Calculated properties

Cs₃Ba₂PuO₆ (C2/m, monoclinic) by r²SCAN -> magnetic moment 0.00 μB per atom
CaTiZnGa (F-43m) by PBEsol -> volume 18.7 Å³ per atom
NdCuS₂ (P2₁/c, monoclinic), point defect Mn(Cu), growth conditions most conducive to defect formation by r²SCAN with HSE06 band edges -> formation energy with Fermi level at valence band top (charge -1) 3.69 eV, formation energy with Fermi level at valence band top (charge -2) 6.08 eV
Ba₂Np₃S₈ (C2/m, monoclinic) by r²SCAN+rVV10 shifted to the HSE06 gap -> refractive index at 589 nm (perpendicular to the bc plane) 2.31, refractive index at 589 nm (along c) 2.69, refractive index at 589 nm (along b) 2.72
ilmenite-type CaSnO₃, point defect Ir(Ca), substituted fraction x = 1/8 by HSE06 -> calculated widest gap near the Fermi level 2.780 eV, calculated gap between filled and empty levels 0.000 eV; vs experiment: undoped CaSnO3 (R-3): band gap = 4.4 eV (powder, optical absorption)
ordered YNbGe₀.₅Si₀.₅ (P4mm, tetragonal) by r²SCAN -> absorption of a small sphere in water (400 to 700 nm) 12 μm²/μm³, absorption of a small sphere in water (700 to 1350 nm) 4.9 μm²/μm³
ZrFeCoGe₂ (I-4m2, tetragonal) by r²SCAN -> mean spins with what they induce (Fe) 2.85 μB, mean spins with what they induce (Co) 1.31 μB
Ca₅(BO₃)₃F (Cm, monoclinic), point defect Fᵢ, growth conditions most conducive to defect formation by r²SCAN with HSE06 band edges (remark: further charges may be stable) -> formation energy with Fermi level in mid gap 0.57 eV
Sc₂Se₃ (C2/c, monoclinic) by PBEsol -> lowest optical phonon at the zone centre (negative if imaginary) 60.93 cm⁻¹, mean lattice thermal conductivity at 300 K 4.168 W/(m K), mean lattice thermal conductivity at 300 K with a single isotope of each element 4.264 W/(m K)
Ce2CoSi2 (C2/m) by r²SCAN -> density 6.53 g/cm³, energy above competing phases 53 meV/atom, cohesive energy 5.04 eV/atom, states at Fermi level 0.91 per eV per atom
CuIn₅ (P4/mmm, tetragonal) by r²SCAN -> mean Bader basin volume (Cu) 15.5 Å³, mean Bader basin volume (In) 24.7 Å³
Ca2HfIr4Ge3 (P-4m2) by r²SCAN -> interband ε2 (0.5 eV) 46, interband ε2 (0.75 eV) 29, interband ε2 (1 eV) 19, interband ε2 (1.25 eV) 21, interband ε2 (1.5 eV) 20, interband ε2 (2 eV) 16